1. ordered LiMgSb0.5P0.5 in P4mm: PBEsol+D3 volume per atom 21 Å³/atom
2. BiO6Sr2Y in Fm-3m: r2SCAN shifted to the HSE06 gap direct optical absorption onset E_onset at 10 μm⁻¹ 5.04 eV, α at 589 nm (direct transitions only) 0.00 per μm, photovoltaic efficiency limit of a 0.5 μm film from direct optical transitions 0.0 %
3. 3R-silver nickelate: r2SCAN+U mean Bader charge on silver atoms 0.56 e, mean Bader charge on nickel atoms 1.43 e, mean Bader charge on oxygen atoms -1.00 e
4. Al2Ru in I4/mmm: r2SCAN-L volume per atom 14 Å³/atom
5. Pd2Sn2Y in P4/nmm: r²SCAN zz component of the Y electric-field-gradient tensor in its principal axis system 2.55 ×10²¹ V/m², asymmetry parameter η of the Y EFG tensor 0.00
6. lanthanum copper oxysulfide in P4/nmm, F at the S position (F_S): HSE06 charge-state transition level (+1/-1) referenced to the VBM 1.53 eV, charge-state transition level (+1/-1) under the CBM 1.37 eV
7. CoFePd2 in Cm: r²SCAN magnetization 1.26 T, Fermi-level spin polarization -50 %
8. BiInNi2Zr2 in I-42d: HSE06 + SOC S (undoped, τ ∝ 1/DOS, 300 K) -679 μV/K, S (undoped, τ ∝ 1/DOS, 600 K) -362 μV/K, S (undoped, τ ∝ 1/DOS, 900 K) -271 μV/K
9. Mo5Sc in C2/m: r²SCAN L* 82, a* value 0.00, CIELAB yellow-blue coordinate b* 4, C*_ab 4
10. AlBiRuTe5 in P-3m1: r2SCAN+rVV10 ΔE_f -0.2 eV atom⁻¹
11. P63/mcm Nb5N6(0001) on Fm-3m Cu(111): r2SCAN+rVV10 ideal work of separation (W_sep) 2.47 J/m², shortest interatomic distance across the interface 2.71 Å, junction contact potential -1.36 eV
12. sillimanite (Al2O5Si): r²SCAN volume per atom 10 Å³/atom [expt.: volume 10.35 Å³/atom (diffraction)]
13. black arsenic: r2SCAN+rVV10 zz component of the As electric-field-gradient tensor in its principal axis system -12.9 ×10²¹ V/m², asymmetry parameter η of the As EFG tensor 0.03, As NQCC (absolute value) 96.8 MHz, position of the highest-frequency peak in the arsenic NQR spectrum 48.4 MHz [expt.: As (R-3m): quadrupole coupling 45.444 MHz (for As, for ⁷⁵As, at 298 K, by nuclear quadrupole resonance, on a polycrystal), NQR frequency 22.72 MHz (for As, for ⁷⁵As, at room temperature, by pulsed nuclear quadrupole resonance, on a powder)]
14. Pu2Rb3S6U in C2/m: r2SCAN+rVV10 hole effective mass along the a axis 2.7 mₑ, b-axis hole effective mass 3.4 mₑ
15. CaGe2S4 in Pnma: r2SCAN shifted to the HSE06 gap refractive index n (λ → ∞) 2.52, clamped-ion dielectric permittivity ε(∞) 6.34, index of refraction at 589 nm 2.73, Δn(λ → ∞) 0.128, Δn at 589 nm 0.146, direct optical absorption onset E_onset at 1 μm⁻¹ 2.57 eV
16. CHf3N3Zr in I4mm: HSE06 (remark: doubtful: it includes the strain energy of another functional's geometry) ΔE_f -1.7 eV atom⁻¹
17. PrTl3 in Pm-3m: r²SCAN average QTAIM atomic volume of Pr 23.0 Å³, average QTAIM atomic volume of Tl 29.6 Å³
18. zinc metaarsenite in P4_2/mbc, at 600 K: r²SCAN phonon thermal conductivity along the a axis 1.2 W/(m K), lattice contribution to the b-axis thermal conductivity 1.2 W/(m K), LTC along the c-axis 2.6 W/(m K)
19. ordered Pt3Si0.5Ge0.5 in I-42m: PBEsol ΔE_f -0.4 eV atom⁻¹
20. Hg2Se4Sn in I-4, (110)-oriented surface, a half layer of Se termination above Se and HgSn, from the bulk band edges: r2SCAN+rVV10 surface ionization energy 6.1 eV
21. Bi2BrO4Sm in P4/mmm: r²SCAN (remark: 4f levels left out) calculated smallest direct gap 2.19 eV, calculated band gap with SOC 1.54 eV, calculated direct gap E_g,dir with spin-orbit coupling included 2.05 eV
22. bismuth selenite in P2_1/c, Pb at the Bi position (Pb_Bi), site 4e at 0.33 0.13 0.69, in the growth that favours it most: r2SCAN with HSE06 band edges formation energy E_f of the defect with charge 0 for a Fermi level at the top of the valence band 1.12 eV, formation energy E_f of the defect with charge -1 for a Fermi level at the top of the valence band 2.23 eV
23. 3R-copper(I) aluminate, Mg at the Cu position (Mg_Cu): r2SCAN with HSE06 band edges zero-phonon line for hole capture in charge state 0 2.58 eV, E_rel (h⁺ capture at q = 0) 0.29 eV, mean phonon energy ħω for hole capture at q = 0 76 meV, S (Huang–Rhys, lower bound) for h⁺ capture at q = 0 3.7, classical barrier height E_b for nonradiative h⁺ capture at q = 0 4.61 eV, PL band maximum ħω_max for radiative capture of a VBM hole in charge state 0 2.30 eV
24. Pbca palladium diselenide (001) with a Fm-3m barium fluoride (110) overlayer: r2SCAN+rVV10 ideal work of separation (W_sep) 0.256 J/m², shortest interatomic distance across the interface 3.00 Å, interfacial dipole shift -0.294 eV
25. cesium cadmium nitrite in R3: r²SCAN NLO coefficient d_powder 3.78 pm/V, largest second-harmonic generation d coefficient for all-parallel polarisations 6.23 pm/V, Miller's rule coefficient Δ 0.579 pm/V
26. ZrPt2Se6 in P-31m: r2SCAN+D3(BJ) volume per atom 24 Å³/atom
27. non-crystalline Al0.55Y0.4Zr0.05O1.53: r2SCAN+rVV10 (remark: a learned potential made the glass) ε_∞ 3.36, ε_s 13.9
28. Ga2Ti2V in P4/mbm: r²SCAN shear modulus 92.0 GPa, Young's modulus 222 GPa, ν 0.21, volumetric mass density 5.98 g/cm3, bulk modulus (K) 126 GPa, universal anisotropy factor A_U 0.52
29. P4Sr3 in Fdd2, C at the P position (C_P), site 16b at 0.08 0.5 1.0, in the growth that favours it most: r2SCAN+rVV10 with HSE06 band edges formation energy E_f of the defect with charge +1 for a Fermi level at the top of the valence band 1.62 eV, formation energy E_f of the defect with charge -1 for a Fermi level at the top of the valence band 3.81 eV
30. Cl12La7Os in R-3: HSE06 calculated smallest direct gap 0.31 eV
31. BiCa2InO6 in P2_1/c, at 300 K: r²SCAN Λ_median of heat-carrying phonons 29 nm, v_median of heat-carrying phonons 3.0 km/s, κ-weighted median phonon relaxation time 7.6 ps
32. Ba2GaInS5 in Cmc2_1, valence-band holes: r2SCAN + SOC thermopower at 600 K for a doping level of 1e+18 cm⁻³ 652 μV/K, thermopower at 600 K for a doping level of 1e+19 cm⁻³ 454 μV/K, thermopower at 600 K for a doping level of 1e+20 cm⁻³ 263 μV/K, thermopower at 600 K for a doping level of 1e+21 cm⁻³ 109 μV/K